Ti3Cu2Au (P4mm) was studied in r2SCAN, where its largest magnetic moment from the spin density integrated over an atomic sphere equals 0.49 Bohr magnetons.
AlGaInSe3 (No. 8) (in the unit cell of InGaAlTe3) was studied in HSE06+D3(BJ), where its computed smallest valence-to-conduction band gap at the same k-point equals 1.549 eV.
Within r2SCAN, AgCaGe2 (No. 62) is found to have a reflectivity at 450 nm of 46 %, a reflectivity at 550 nm of 43 %, a reflectivity at 633 nm of 44 % and a reflectivity at 650 nm of 44 %.
C4H14F2N2O10P2U2 (No. 2) was studied in r2SCAN+rVV10, where its rigidity modulus equals 13.6 GPa, its E equals 34.1 GPa, its Poisson's coefficient ν equals 0.26, its density ρ equals 3.77 g/cc, its incompressibility K equals 18.9 GPa and its universal anisotropy index (5G_V/GR + KV/KR − 6) equals 2.7.
CaCu (Pnma) was studied in r2SCAN, where its reflectivity at 450 nm equals 53 %, its reflectivity at 550 nm equals 72 %, its reflectivity at 633 nm equals 69 % and its reflectivity at 650 nm equals 69 %.
Electrons in GeS7Sb4 (No. 11) was studied in HSE06+SOC, where its thermoelectric power (TEP) at 600 K with doping of 1e+18 per cubic centimetre equals -534 uV/K, its thermoelectric power (TEP) at 600 K with doping of 1e+19 per cubic centimetre equals -337 uV/K, its thermoelectric power (TEP) at 600 K with doping of 1e+20 per cubic centimetre equals -150 uV/K and its thermoelectric power (TEP) at 600 K with doping of 1e+21 per cubic centimetre equals -47 uV/K.
Within GW (G₀W₀@r2SCAN), BaPdF4 (I4/mcm) is found to have a computed band gap of 5.36 eV.
Within strained cells' levels (r2SCAN, without spin-orbit coupling), Au3CuSi2Te8Zn2 (No. 81) (temperature: 600, bands: hse06, carriers: holes, doping: 19) is found to have a deformation potential E_def of the valence band of 2.3 eV.
Within B3LYP, B2 PdSc is found to have an enthalpy of formation of -1.06 eV atom⁻¹. Measurements on PdSc (Pm-3m) find a formation enthalpy of -0.926 eV/atom.
Within r2SCAN, BaHg2Tl2 (No. 136) is found to have an interband imaginary permittivity ε″ at 0.5 eV of 73, an interband imaginary permittivity ε″ at 0.75 eV of 52, an interband imaginary permittivity ε″ at 1 eV of 40, an interband imaginary permittivity ε″ at 1.25 eV of 38, an interband imaginary permittivity ε″ at 1.5 eV of 33 and an interband imaginary permittivity ε″ at 2 eV of 24.
DyNiGe2 (Cmcm) was studied in r2SCAN, where its plasma frequency equals 4.56 eV, its root mean square (RMS) electron velocity on the Fermi surface equals 5.89 ×10⁵ m/s, its λ × ρ0 equals 15.2 ×10⁻¹⁶ Ω m², its ωp,min equals 3.54 eV, its largest principal value of ωp equals 5.07 eV and its electrical resistivity times electron mean free path (ρ·λ) for transport along the best axis equals 12.8 ×10⁻¹⁶ Ω m².
Within HSE06, the (10-13) surface plane of AsO6SbZn (No. 163) (outermost layer half a plane of O, subsurface O, As, O, Zn, O, As, O, 2 O and SbO2, from the bulk band edges) is found to have a VBM depth below vacuum of 9.56 eV.